RbMn₄(PO₄)₃ in Pnnm
functional: r²SCAN+U
magnetic moment: 0.00 μB/atom

SrMg₂Sb₂(0001) (P3̄m1) deposited on lead chlorofluoride (001) (P4/nmm)
functional: r²SCAN+rVV10 with HSE06 band edges
band offset VBM(SrMg₂Sb₂) − VBM(PbClF): 3.72 eV

F-43m BN(110) on I23 Bi12GeO20(110)
functional: r²SCAN+rVV10 with HSE06 band edges
band offset VBM(BN) − VBM(Bi₁₂GeO₂₀): -0.01 eV

Zr₂Ni₂Ga in Cmmm
functional: DFT-PBEsol
DOS near E_F (about ±0.2 eV): 0.788 states/eV per atom
Hill shear modulus: 52.33 GPa
E_VRH: 138.5 GPa
isotropically averaged Drude plasma energy: 4.559 eV
direction-averaged ρλ: 9.579 10⁻¹⁶ Ω m²
Poisson's ratio ν_H in the Hill approximation: 0.323

Ba₈SrSb₆ in R3̄
functional: r²SCAN+rVV10
energy above hull (E_hull): 35 meV per atom
cohesive energy: 3.69 eV per atom
mass per unit volume: 4.89 g/cm³
energy of formation including the spin-orbit interaction: -1.262 eV per atom

C₃I₆ in P1̄
functional: HSE06+D3(BJ)
computed band gap: 1.68 eV

NbGa in Cmcm, -1% biaxial strain in the (010) plane
functional: HSEsol
min. optical phonon freq. at Γ (imag. as negative): 92.95 cm^-1

Sr2Pt3AuSn4 in P-4m2
functional: DFT-r2SCAN
shortest Pt–Sn bond length: 2.64 Å
shortest Au–Sn bond length: 2.72 Å
shortest Sr–Pt bond length: 3.52 Å

BiFeO3 in Cc
functional: r²SCAN+rVV10
mass per unit volume: 7.52 g/cm³
cohesive energy: 4.65 eV per atom
observed: BiFeO3 (R3c): density 8.37 g/cm³

Ba8MgAu4 in C2/m
functional: DFT-r2SCAN
energy above hull (E_hull): 49 meV per atom
cohesive energy: 2.92 eV per atom
mass per unit volume: 5.54 g/cm³
energy of formation including the spin-orbit interaction: -0.479 eV per atom

Ti₆Cd₂Cu in Fmmm
functional: MACE-MPA-0 (machine-learned potential)
Hill shear modulus: 37.67 GPa
E_VRH: 101.1 GPa
highest Gamma-point phonon wavenumber of the calculated cell: 261.9 cm^-1
Poisson's ratio ν_H in the Hill approximation: 0.342
longitudinal sound velocity v_l (polycrystalline): 5.051 km s⁻¹
transverse wave speed c_T in a polycrystalline solid: 2.478 km s⁻¹

NaBa₃Ir₂O₉ in P6₃/mmc
functional: r²SCAN shifted to the HSE06 gap
RI (long-wavelength limit): 2.64
high-frequency relative permittivity: 6.97
zero-frequency electronic birefringence Δn(0): 0.530
birefringence (λ = 589 nm): 0.565
optical absorption edge at 1 μm⁻¹ (direct transitions only): 1.15 eV

HfTaVC₂ in C2
functional: r²SCAN+D3(BJ)
DOS near E_F (about ±0.4 eV): 0.343 states/eV per atom
mixing energy relative to HfV₂C₂ and HfTa₂C₂ in the Immm structure: 38.05 meV per atom

Fm-3m Pt(100) on I4/mcm Ta2B(001), fit 2
functional: r²SCAN+rVV10
W_sep: 6.39 J/m²
shortest film–substrate distance: 2.61 Å
junction contact potential: 0.822 eV

Rb₃BS₃ in P2₁/c
functional: r²SCAN+rVV10
shear modulus: 8.7 GPa
Young's modulus (Y): 22.4 GPa
Poisson's ratio (μ): 0.29
mass per unit volume: 2.97 g/cm³
modulus of hydrostatic compression: 15.7 GPa
universal anisotropy factor A_U: 1.7

Mg₂PN₃ in Cmc2₁
functional: DFT-r2SCAN
r2SCAN band gap at 300 K: 3.69 eV
observed: band gap 5.0 eV (powder, diffuse reflectance)